r²SCAN gives VPd₄Si₅ in P3m1 a volume per atom of 16 A^3/atom.

Experiment gives GeF4 (I-43m) a volume of 16.50 Å³/atom (diffraction). optB86b-vdW gives GeF₄ in Cmce a volume per atom of 12 A^3/atom.

PET-MAD-S 1.6 (machine-learned potential) gives GaAuTe₂ in R-3m a volume per atom of 25 A^3/atom.

HISS predicts that Co2Pt2Ni3Al7 in P4/mmm has a volume per atom of 12 A^3/atom.

r²SCAN predicts that TiFe₃Al₂ in P4/mmm has a volume per atom of 12 A^3/atom.

r²SCAN predicts that NbWCu2Rh2 in Imm2 has a volume per atom of 14 A^3/atom.

r2SCAN+rVV10 gives RbGdCuS₃ in Cmcm a volume per atom of 25 A^3/atom.

r²SCAN gives SrNiCu2 in R3m a volume per atom of 19 A^3/atom.

When C6Cl2N2S4 (P21/c) at ambient pressure is measured, the volume is 16.90 Å³/atom (293 K, diffraction). r2SCAN+D4 predicts that C₆Cl₂N₂S₄ in P2₁/c (at 6 GPa) has a volume per atom of 14 A^3/atom.

r²SCAN gives Hf₂Nb₃Te₄ in Cm a volume per atom of 23 A^3/atom.

r²SCAN gives Ca₃CdON₂ in P4/mmm a volume per atom of 16 A^3/atom.

r²SCAN predicts that Ti2TaC in Fddd (no spin) has a volume per atom of 15 A^3/atom.